Formula	Space group	System	experiment	Method	Remark	Calculated E_g (direct) [eV]
GaScInN₃	I4mm, #107	-	-	GGA-PBEsol	-	1.071
famatinite-type InGa₃P₄	I-42m, #121	-	-	HSE06@PBE	-	2.201
MgZnSSe	R3m, #160	-	-	GGA-PBEsol	-	1.553
cuprous mercuric iodide (Cu₂HgI₄)	P-42m, #111	-	Cu2HgI4 (I-42m): band gap = 1.96 eV (film, optical measurement)	LDA	-	0.560
Ca₂ZnAs₂	I4/mmm, #139	-	-	HSE06@PBE	-	1.538
BaPbSn₂O₆	P4/mmm, #123	-0.8% isotropic strain within the (001) plane	-	HSE06@PBE	-	3.196
Al₃PAs₂	P3m1, #156	+2% biaxial (10-10) strain at constant perpendicular cell length	-	HSE06+D3(BJ)	-	2.667
AlGa₃N₄	Cm, #8	(010)-oriented surface, slab thickness = 6.4 Å	AlGa3N4 (alloy, P63mc): band gap = 3.95 eV (film, 106 nm, 300 K, spectroscopic ellipsometry)	GGA-PBE	-	1.947
YGaN₂	P-4m2, #115	at 2.5 GPa	-	GW (G0W0@LDA)	-	2.708
fluorite-type strontium chloride	-	at 1.5 GPa	SrCl2 (Fm-3m) at ambient pressure: band gap = 7.5 eV	GGA-PBE	-	5.514
SrPbTi2O6	I4mm	-1.5% uniaxial strain along [100]	-	GGA-PBE	-	2.198
NaMgAs	P4/nmm, #129	-	-	GW (G0W0@PBE)	-	1.884
ScAuO₂	P6₃/mmc, #194	-	-	LDA	-	1.883
layered lithium cobaltate	-	+1.5% isotropic strain within the (0001) plane	-	RPBE	-	0.892
cesium bromide (CsBr)	Fm-3m, #225	in the unit cell of CsCl	unstrained CsBr (Pm-3m): band gap = 7.3 eV	HSE	-	5.718
aluminium phosphide (AlP)	F-43m, #216	in the unit cell of AlAs	unstrained AlP (F-43m): smallest direct gap = 3.6 eV (298 K)	HSE06@PBE	-	3.139
cubic boron phosphide	-	at 5 GPa	BP (F-43m): smallest direct gap = 4.25 eV (film, photo- and electroreflectance)	PBE0	-	5.093
silver(I) chloride (AgCl)	P6₃mc, #186	(10-10)-oriented surface, slab thickness = 7.3 Å	bulk AgCl (Fm-3m): smallest direct gap = 5.15 eV	HSE06@PBE	-	2.812
antimony tritelluride (Sb₂Te₃)	-	atomically thin sheet	-	HSE	-	1.128
cubic magnesium germanide	-	at 3 GPa	Mg2Ge (antifluorite, Fm-3m) at ambient pressure: smallest direct gap = 1.64 eV (E0 transition at k = 0, tentative assignment, electroreflectance)	LDA (VWN)	doubtful: the gap is so narrow that the bands may be crossed or inverted	1.256
Sc₄InBP₆	P3m1, #156	-	-	HSE	-	0.411
HfNiGe	F-43m, #216	-	-	HSE	-	1.706
galena (lead sulphide)	Fm-3m, #225	-	smallest direct gap = 0.41 eV (rocksalt, 300 K)	GW (G0W0@PBE)	-	0.628
NaLaHfSnO₆	I-4, #82	+1.6% strain applied along the [110] axis	-	PBE0@PBE	-	6.841
zinc-blende ZnS	F-43m	-	band gap = 3.54 eV (β, 300 K)	HSE06@PBE	-	3.390
cadmium pyroniobate (Cd₂Nb₂O₇)	Fd-3m, #227	-	-	LDA	-	2.135
In₂GaAl₃N₆	P3m1, #156	-	-	r²SCAN	-	1.511
TiSiC2	R3m	-	-	PW91	-	1.393
zinc-blende cadmium selenide	F-43m, #216	-1.6% strain applied along the [001] axis	unstrained CdSe (zincblende, F-43m): band gap = 1.7 eV (300 K)	PW91	-	0.438
argutite (germanium oxide)	-	+1.5% biaxial (001) strain at constant perpendicular cell length	unstrained GeO2 (rutile, P42/mnm): band gap = 4.68 eV (10 K, optical absorption)	GGA-PBEsol	-	1.295
Sc₂AlN₃	I4/mmm, #139	-	-	GGA-PBEsol	-	0.295
indium(III) nitride (InN)	-	-	band gap = 0.7 eV (wurtzite, 298 K, approximate)	r²SCANh	-	0.701